formula, source, unit cell volume [Å³]
"ZrB2 (P6/mmm, Z = 1, polycrystal, X-ray diffraction)", measured, 30.74